Simulation summary

We ran DFT (r2SCAN) on Pb2Hg2SSe3 [R3m] and found that its calculated lowest direct bandgap is 0.582 eV.
We ran DFT (r2SCAN) on tetragonal Bi2AmO4I [P4/mmm, #123] and found that its ⟨V_Bader⟩(Bi) is 20.7 Å3, its ⟨V_Bader⟩(Am) is 17.1 Å3, its ⟨V_Bader⟩(O) is 13.4 Å3 and its ⟨V_Bader⟩(I) is 40.7 Å3.
Experiment gives LaTaO4 (Cmc21) a volume of 13.61 Å³/atom (diffraction). We ran DFT (r2SCAN) on orthorhombic LaTaO4 and found that its volume is 13.7 Å³/atom.
When cubic Ti5Os8Sn3 [Pm-3m, #221] is calculated with r²SCAN+rVV10, the volume is 15.2 Å³/atom.
We ran hybrid DFT (HSE06) on LiBa2AgP2 [P-6m2] and found that its calculated band gap is 1.12 eV.
We ran DFT (r2SCAN) on orthorhombic GdF3 [Pnma, #62] and found that its fully spin-polarised energy range at the top of the valence band is 0.16 eV and its CBM offset between the two spin channels is 2.06 eV.
When p-type carriers in cubic Cs3(NH3)4F3 [I-43d, #220] is calculated with r²SCAN with spin–orbit coupling (remark: The holes are so heavy that they may hop rather than move in bands, which the calculation assumes), the maximum PF/τ at 300 K is 7.9 ×10¹⁰ W/(m K² s), the maximum PF/τ at 600 K is 8.2 ×10¹⁰ W/(m K² s) and the maximum PF/τ at 900 K is 6.9 ×10¹⁰ W/(m K² s).
When monoclinic SrInF5 [C2/c, #15] is calculated with DFT (r2SCAN), the electric field gradient Vzz at Sr is -4.07 ×10²¹ V/m², the electric field gradient asymmetry η at the strontium nucleus is 0.85, the absolute value of eQV_zz/h at the strontium nucleus is 30.0 MHz, the highest-frequency Sr NQR line is 4.69 MHz, the electric field gradient Vzz at In is 10.9 ×10²¹ V/m² and the electric field gradient asymmetry η at the indium nucleus is 0.79.
When orthorhombic Cr2CoC [Pnma, #62] is calculated with DFT (r2SCAN), the formation enthalpy is 0.08 eV atom⁻¹.
When orthorhombic MoO(P2O7) [Pnma, #62] is calculated with DFT (r2SCAN), the 4d orbital population per Mo atom (occupied states) is 3.4, the barycentre of the filled part of the Mo 4d band referenced to the valence band edge Ev is -5.40 eV, the 3p orbital population per P atom (occupied states) is 1.1, the barycentre of the filled part of the P 3p band referenced to the valence band edge Ev is -6.09 eV, the 2p orbital population per O atom (occupied states) is 4.9 and the barycentre of the filled part of the O 2p band referenced to the valence band edge Ev is -3.64 eV.
When kesterite Cu2ZnGeTe4 (-1% biaxial strain in the (001) plane) is calculated with MACE-MPA-0 (machine-learned potential), the volume is 28.1 Å³/atom.
We ran DFT-PBEsol on PuPt2Si2 [P4/nmm] (+0.5% biaxial strain in the (001) plane) (remark: not the ground state) and found that its net magnetic moment μ is 1.07 μB/atom.
When NbVMo2 [Fm-3m] is calculated with DFT (LDA), the compression modulus is 245 GPa.
Experimentally, TaCl4 (C2/m) has a formation enthalpy of -705 kJ/mol, or -1.461 eV/atom (monoclinic, 298 K). We ran r²SCANh on monoclinic TaCl4 [C2/m, #12] and found that its formation enthalpy is -1.58 eV atom⁻¹.
When triclinic Mn2OF2 [P1, #1] is calculated with r²SCAN+U, the conduction-band effective mass at 13° from the a axis is 0.47 mₑ, the electron effective mass at 15° from [01−1] is 0.48 mₑ and the me* at 19° from the ab-plane normal is 0.50 mₑ.
We ran DFT (r2SCAN) on monoclinic SrNp4O12 [C2/m, #12] and found that its volume is 17.2 Å³/atom.
We ran DFT (r2SCAN) on orthorhombic Fe2Pd3Cu3 [Immm, #71] and found that its logarithmic volume derivative of the magnetic moment is 0.34 and its bulk modulus (K) is 170 GPa.
We ran DFT (r2SCAN) on cubic Li2MgHg [Fm-3m, #225] and found that its formation enthalpy is -0.27 eV atom⁻¹.
We ran r²SCAN with HSE06 band edges on a Li-for-Sr substitution in double perovskite Sr2ScTaO6 [P21/c, #14] and found that its (0/1-) charge transition level above the VBM is 0.83 eV and its (0/1-) charge transition level below the CBM is 4.27 eV.
When C2/m Nb2Se(001) on P41212 SiO2(100) is calculated with r²SCAN+rVV10 with HSE06 band edges (remark: this method failed a lab check: a barrier's change between two metals on one substrate), the n-SBH is 2.71 eV and the p-SBH is 4.84 eV.
We ran DFT (r2SCAN) on PdAl5 [I4/mcm] and found that its density of states within about 0.4 eV of the Fermi energy is 0.253 states/eV per atom.
When tetragonal KNaLaNbO5 [P4/nmm, #129] is calculated with DFT (r2SCAN), the bandgap pressure coefficient αP is 6.1 meV/GPa, the calculated ∂Eg/∂(ln V) is -0.47 eV, the calculated change in the smallest direct energy gap per unit volumetric strain is -1.16 eV and the bulk modulus (K) is 77.7 GPa.
We ran DFT (r2SCAN) on triclinic Ag2Te4O11 [P-1, #2] and found that its bandgap pressure coefficient αP is 35.6 meV/GPa, its calculated ∂Eg/∂(ln V) is -3.16 eV, its calculated change in the smallest direct energy gap per unit volumetric strain is -2.59 eV and its bulk modulus (K) is 88.9 GPa.
When Ti on Sr's site in SrTiSiO5 [C2/c] is calculated with r²SCAN with HSE06 band edges (remark: further charges may be stable), the number of unpaired electrons (q = +2) is 0.00, the number of unpaired electrons (q = +1) is 1 and the number of unpaired electrons (q = 0) is 2.
We ran hybrid DFT (HSE06) on monoclinic Na2Y2UTe6 [C2/m, #12] and found that its calculated Eg^dir is 1.74 eV.
We ran r²SCAN+rVV10 on orthorhombic K2ZnI2Br2 [Ama2, #40] and found that its electric field gradient Vzz at Zn is 0.197 ×10²¹ V/m², its electric field gradient asymmetry η at the zinc nucleus is 0.53, its absolute value of eQV_zz/h at the zinc nucleus is 0.581 MHz, its highest-frequency Zn NQR line is 0.166 MHz, its electric field gradient Vzz at I is 30.9 ×10²¹ V/m² and its electric field gradient asymmetry η at the iodine nucleus is 0.15.
As measured, MoN (P63mc) has a volume of 10.01 Å³/atom (diffraction). When WC-type MoN [P-6m2] is calculated with PET-MAD-S 1.6 (machine-learned potential), the volume is 10.1 Å³/atom.
When orthorhombic SrOsO3 [Pnma, #62] is calculated with DFT (r2SCAN), the Fermi-level density of states is 0.22 per eV per atom.
When orthorhombic V2SiO5 [Fddd, #70] (at 600 K) is calculated with r²SCAN+U, the median group velocity vg of the heat carriers in the most thermally resistive direction is 2.7 km s⁻¹ and the median relaxation time τ of the heat carriers in the most thermally resistive direction is 3.1 ps.
We ran r²SCAN+rVV10 on tetragonal GaSnBi2 [P4/mmm, #123] and found that its volume is 27.6 Å³/atom.
We ran DFT (r2SCAN) on W2P3 [C2/m] and found that its volume is 15.6 Å³/atom.
When amorphous Zn51In40Sn9 oxide is calculated with r²SCAN with HSE06's shift (remark: a learned potential made the glass), the refractive index at 633 nm is 2.124.